Simulation summary

Formula; Symmetry; System; Theory; Remark; Highest-frequency Γ mode without LO–TO splitting [cm-1]; measured
GaBPSb; P3m1; -; DFT-PBEsol; without LO-TO splitting; 669; -
CaF2-type NiSi2; -; at a pressure of 6 GPa; DFT (LDA); without LO-TO splitting; 356; -
AlSb; P4/mmm; -; DFT (LDA); without LO-TO splitting; 154; AlSb (F-43m): highest zone-centre phonon 319 cm⁻¹ (infrared reststrahlen reflectivity)
Nb9O25P; I-4; -; DFT-r2SCAN; without LO-TO splitting; 1082; -
ThC2N4; I4/mmm; -; r²SCAN+D4; without LO-TO splitting; 2102; -
Al2GaP2N; Cm; -; PET-OMat-S (machine-learned potential); without LO-TO splitting; 615; -
wulfenite (MoPbO4); -; -; PET-OMAD-S (machine-learned potential); without LO-TO splitting; 848; highest zone-centre phonon 866 cm⁻¹ (powder, Raman)
NaTl-type GaLi; -; -; MACE-MPA-0 (machine-learned potential); without LO-TO splitting; 338; -